Laboratory data

[measured] YbIn3 (Pm-3m, 4 atoms per cell, diffraction): unit cell volume = 98.04 Å³, or 24.51 Å³ per atom
[measured] MgLiAs (C1_b, F-43m, 12 atoms per cell): unit cell volume = 237.2 Å³, or 19.76 Å³ per atom
[measured] Mg2SiO4 (Imma, 56 atoms per cell, single crystal, single-crystal diffraction at zero pressure): unit cell volume = 539.3 Å³, or 9.63 Å³ per atom
[measured] TaSe2 (1T, P-3m1, 3 atoms per cell): unit cell volume = 65.67 Å³, or 21.89 Å³ per atom
[measured] Y (α, hcp, P63/mmc, 2 atoms per cell): unit cell volume = 66.02 Å³, or 33.01 Å³ per atom
[measured] Rb2WS4 (Pnma, Z = 4, diffraction): unit cell volume = 836.5 Å³, or 29.87 Å³ per atom
[measured] K3Li2Nb5O15 (P4bm, Z = 2, K2O:Li2O:Nb2O5 = 28.9:18.1:53.0 mol%): unit cell volume = 633.5 Å³, or 12.67 Å³ per atom
[measured] Ba3TbRu2O9 (P63/mmc, Z = 2, diffraction): unit cell volume = 425.6 Å³, or 14.19 Å³ per atom
[measured] SiO2 (high quartz, P6222, Z = 3, high-temperature form): unit cell volume = 118.1 Å³, or 13.12 Å³ per atom
[measured] CaPt2 (C15 Cu2Mg type, Fd-3m, 24 atoms per cell): unit cell volume = 444 Å³, or 18.50 Å³ per atom
[measured] NdSF (P4/nmm, Z = 2, diffraction): unit cell volume = 107.3 Å³, or 17.88 Å³ per atom
[measured] Li2H2SO5 (P21, Z = 2, diffraction): unit cell volume = 206.6 Å³, or 10.33 Å³ per atom